Simulation summary

Calculations on Zr3Rh2PdAl3 (P-62m) with HSEsol yield a calculated band gap of 0.00 eV.
Calculations on NbWRuC3 (Cm) with DFT-r2SCAN yield a calculated band gap of 0.00 eV.
Calculations on Cu3AgO4 (P2) with vdW-DF3-opt1 yield a calculated band gap of 0.00 eV.
Calculations on GdBi3O4Br4 (P4mm) with r2SCAN+rVV10 yield a calculated band gap of 2.40 eV.
With DFT-HSE06, we obtain for KGaCl4 (potassium tetrachlorogallate) (Pnna) a calculated band gap of 5.95 eV.
With DFT-HSE06, we obtain for IrSbS4 (C2/m) a calculated band gap of 1.79 eV.
With DFT-HSE06, we obtain for a random solid solution of PbS0.756Se0.244 (Fm-3m) a calculated band gap of 0.79 eV.
Calculations on SrZn4Si2 (Cmmm) with DFT-r2SCAN yield a calculated band gap of 0.00 eV.
Calculations on RaSi7P10 (P1) with DFT-HSE06 yield a calculated band gap of 1.44 eV.
With r2SCAN+D3, we obtain for Bi2I4O13 (P212121) a calculated band gap of 3.52 eV.
With HISS, we obtain for MgO (magnesium monoxide) (Fm-3m) (single point on the r2SCAN geometry) a calculated band gap of 7.80 eV. Experimentally, it has a band gap of 7.8 eV (direct).
Calculations on GaAsSSe3 (P1) (fixed GaPSSe3 cell) with DFT-HSE06 yield a calculated band gap of 1.73 eV.
With DFT-r2SCAN, we obtain for Ru3ZnGe2 (P4/mmm) a calculated band gap of 0.00 eV.
Calculations on YSc3O6 (P21/m) with DFT-r2SCAN yield a calculated band gap of 3.19 eV.
Calculations on K3ZnCl5 (I4/mcm) with DFT-HSE06 yield a calculated band gap of 5.70 eV.
Calculations on AuGaSn (F-43m) with DFT-PBEsol yield a calculated band gap of 0.00 eV.
With DFT-HSE06, we obtain for Mg8V5O16 (P-1) a calculated band gap of 1.85 eV.
Calculations on AuClF (C2/c) with HSE06+D3(BJ) yield a calculated band gap of 0.00 eV.
With DFT-HSE06, we obtain for Ag2(BF4)F2 (Pmc21) a calculated band gap of 0.07 eV.
Calculations on chalcopyrite silver indium ditelluride with evGW0 yield a calculated band gap of 1.05 eV. In experiments on AgInTe2 (I-42d), the band gap is 0.97 eV (chalcopyrite, 300 K).
With DFT-HSE06, we obtain for LiZrNiIn (P4222) a calculated band gap of 0.00 eV.
With DFT-HSE06, we obtain for Sn2Si2CGe3 (Amm2) (4 GPa) a calculated band gap of 0.00 eV.
Calculations on BaCaSi (F-43m) with DFT-HSE06 yield a calculated band gap of 0.72 eV.
With DFT-PBEsol, we obtain for lonsdaleite elemental silicon a calculated band gap of 0.30 eV. In the lab, it shows a band gap of 1.2 eV (4-layer polytype, optical transmission).
Calculations on AgGaS2 (AGS) (P-4m2) (fixed AgGaSe2 cell) with r2SCAN0 yield a calculated band gap of 2.39 eV. Experimentally, unstrained AgGaS2 (I-42d) has a band gap of 2.73 eV.
Calculations on Mg2Pt6B (Fm-3m) with sX-LDA yield a calculated band gap of 0.00 eV.
With PBEsol+DMFT, we obtain for MnPt2Li (Fm-3m) (remark: not the ground state) a calculated band gap of 0.00 eV.
Calculations on ordered Ba1.5Ca0.5Mg (P4/mmm) with DFT-r2SCAN yield a calculated band gap of 0.00 eV.
Calculations on ordered Ru3ZnSi0.5Ge1.5 (I4mm) with DFT-r2SCAN yield a calculated band gap of 0.00 eV.
With RS-DDH+SOC, we obtain for K2Li2TiSe4 (C222) a calculated band gap of 3.40 eV.
With DFT (LDA), we obtain for LiInO2 (I-42d) a calculated band gap of 1.56 eV. Experimentally, LiInO2 (I41/amd) has an optical gap of 4.0 eV (from a Tauc plot, at an unstated temperature, by diffuse reflectance, on a powder).
With an optimally tuned hybrid, we obtain for KBS2 (potassium metathioborate) (R-3c) a calculated band gap of 5.00 eV.